Values from experiment

composition, source, resistivity [μΩ cm]
"CaCu1.86P2 (I4/mmm, 295 K)", experimental, 47